First-principles data

the Ta-Pd compound TaPd [P4/nmm] was studied in r2SCAN meta-GGA (remark: metallic, and in good metals electrons carry most of the heat), where its electronic thermal conductivity from the Wiedemann–Franz law at room temperature equals 50 W/(m K), its ratio of bulk modulus to shear modulus equals 2.82, its longitudinal speed of sound equals 4.73 km s⁻¹, its transverse sound velocity equals 2.32 km s⁻¹, its average sound speed v_avg equals 2.61 km s⁻¹, its TD equals 305 K and its lower limit of lattice thermal conductivity equals 0.81 W/(m K). Within r2SCAN meta-GGA, CaPd2Si2 (calcium palladium silicide) [I4/mmm] (remark: metallic, and in good metals electrons carry most of the heat) is found to have an electronic thermal conductivity from the Wiedemann–Franz law at room temperature of 40 W/(m K), a ratio of bulk modulus to shear modulus of 2.46, a longitudinal speed of sound of 5.46 km s⁻¹, a transverse sound velocity of 2.81 km s⁻¹, an average sound speed v_avg of 3.14 km s⁻¹, a TD of 361 K and a lower limit of lattice thermal conductivity of 0.92 W/(m K). the Sr-La-Pt-Ga compound SrLaPt2Ga2 [P-3m1] was studied in r2SCAN meta-GGA (remark: metallic, and in good metals electrons carry most of the heat), where its electronic thermal conductivity from the Wiedemann–Franz law at room temperature equals 25 W/(m K), its ratio of bulk modulus to shear modulus equals 3.43, its longitudinal speed of sound equals 3.44 km s⁻¹, its transverse sound velocity equals 1.58 km s⁻¹, its average sound speed v_avg equals 1.78 km s⁻¹, its TD equals 185 K and its lower limit of lattice thermal conductivity equals 0.45 W/(m K). Within r2SCAN meta-GGA, the U-Fe-Al compound UFe4Al8 [I4/mmm] (remark: metallic, and in good metals electrons carry most of the heat) is found to have a κe at room temperature (Wiedemann–Franz, PBEsol) of 14 W/(m K), a ratio of bulk modulus to shear modulus of 1.36, a longitudinal speed of sound of 6.28 km s⁻¹, a transverse sound velocity of 3.83 km s⁻¹, an average sound speed v_avg of 4.23 km s⁻¹, a TD of 514 K and a lower limit of lattice thermal conductivity of 1.3 W/(m K). SmRhSn [P-62m] was studied in r2SCAN meta-GGA (remark: metallic, and in good metals electrons carry most of the heat), where its electronic thermal conductivity from the Wiedemann–Franz law at room temperature equals 9.8 W/(m K), its ratio of bulk modulus to shear modulus equals 3.62, its longitudinal speed of sound equals 4.01 km s⁻¹, its transverse sound velocity equals 1.80 km s⁻¹, its average sound speed v_avg equals 2.03 km s⁻¹, its TD equals 217 K and its lower limit of lattice thermal conductivity equals 0.55 W/(m K). VTa2Se2S4 [R3m] was studied in r2SCAN+rVV10 (remark: metallic, and in good metals electrons carry most of the heat), where its κe at room temperature (Wiedemann–Franz, PBEsol) equals 4.1 W/(m K), its ratio of bulk modulus to shear modulus equals 1.76, its longitudinal speed of sound equals 3.71 km s⁻¹, its transverse sound velocity equals 2.11 km s⁻¹, its average sound speed v_avg equals 2.34 km s⁻¹, its TD equals 257 K and its lower limit of lattice thermal conductivity equals 0.60 W/(m K). Within r2SCAN meta-GGA, WC-type NbN [P-6m2] (remark: metallic, and in good metals electrons carry most of the heat) is found to have a κe at room temperature (Wiedemann–Franz, PBEsol) of 24 W/(m K), a ratio of bulk modulus to shear modulus of 1.47, a longitudinal speed of sound of 8.81 km s⁻¹, a transverse sound velocity of 5.26 km s⁻¹, an average sound speed v_avg of 5.82 km s⁻¹, a TD of 783 K and a lower limit of lattice thermal conductivity of 2.2 W/(m K). As measured, NbN (hexagonal epsilon-NbN, P63/mmc) has a longitudinal speed of sound of 8.77 km/s (ceramic, 300 K, ultrasonic interferometry), a transverse speed of sound of 4.91 km/s (ceramic, 300 K, ultrasonic interferometry) and a Debye temperature of 738 K (ceramic, 300 K, from elastic constants, ultrasonic interferometry). Within r2SCAN meta-GGA, the Sc-Ni-Al compound ScNi5Al4 [P4/mmm] (remark: metallic, and in good metals electrons carry most of the heat) is found to have an electronic thermal conductivity from the Wiedemann–Franz law at room temperature of 74 W/(m K), a ratio of bulk modulus to shear modulus of 2.46, a longitudinal speed of sound of 6.44 km s⁻¹, a transverse sound velocity of 3.31 km s⁻¹, an average sound speed v_avg of 3.71 km s⁻¹, a TD of 476 K and a lower limit of lattice thermal conductivity of 1.4 W/(m K). Within r2SCAN meta-GGA, BaGdO2 (barium gadolinium oxide) [R-3m] (remark: metallic, and in good metals electrons carry most of the heat) is found to have a κe at room temperature (Wiedemann–Franz, PBEsol) of 31 W/(m K), a ratio of bulk modulus to shear modulus of 1.64, a longitudinal speed of sound of 4.92 km s⁻¹, a transverse sound velocity of 2.85 km s⁻¹, an average sound speed v_avg of 3.17 km s⁻¹, a TD of 364 K and a lower limit of lattice thermal conductivity of 0.88 W/(m K). B2 AgY was studied in r2SCAN meta-GGA (remark: metallic, and in good metals electrons carry most of the heat), where its electronic thermal conductivity from the Wiedemann–Franz law at room temperature equals 40 W/(m K), its ratio of bulk modulus to shear modulus equals 2.38, its longitudinal speed of sound equals 4.06 km s⁻¹, its transverse sound velocity equals 2.11 km s⁻¹, its average sound speed v_avg equals 2.36 km s⁻¹, its TD equals 244 K and its lower limit of lattice thermal conductivity equals 0.56 W/(m K). Within r2SCAN meta-GGA, SrAg2SnSi (strontium silver tin silicide) [I4mm] (remark: metallic, and in good metals electrons carry most of the heat) is found to have a κe at room temperature (Wiedemann–Franz, PBEsol) of 60 W/(m K), a ratio of bulk modulus to shear modulus of 2.02, a longitudinal speed of sound of 4.10 km s⁻¹, a transverse sound velocity of 2.24 km s⁻¹, an average sound speed v_avg of 2.50 km s⁻¹, a TD of 263 K and a lower limit of lattice thermal conductivity of 0.59 W/(m K). Within r2SCAN meta-GGA, the Ti-Ru compound Ti2Ru [Cmcm] (remark: metallic, and in good metals electrons carry most of the heat) is found to have an electronic thermal conductivity from the Wiedemann–Franz law at room temperature of 30 W/(m K), a ratio of bulk modulus to shear modulus of 1.94, a longitudinal speed of sound of 6.43 km s⁻¹, a transverse sound velocity of 3.56 km s⁻¹, an average sound speed v_avg of 3.96 km s⁻¹, a TD of 476 K and a lower limit of lattice thermal conductivity of 1.2 W/(m K). SrPd2As2 [I4/mmm] was studied in r2SCAN meta-GGA (remark: metallic, and in good metals electrons carry most of the heat), where its electronic thermal conductivity from the Wiedemann–Franz law at room temperature equals 24 W/(m K), its ratio of bulk modulus to shear modulus equals 2.40, its longitudinal speed of sound equals 4.32 km s⁻¹, its transverse sound velocity equals 2.24 km s⁻¹, its average sound speed v_avg equals 2.50 km s⁻¹, its TD equals 275 K and its lower limit of lattice thermal conductivity equals 0.67 W/(m K). Measurements on it find a Debye temperature of 298 K (ThCr2Si2-type, collapsed tetragonal, single crystal, calorimetric, low-temperature heat capacity).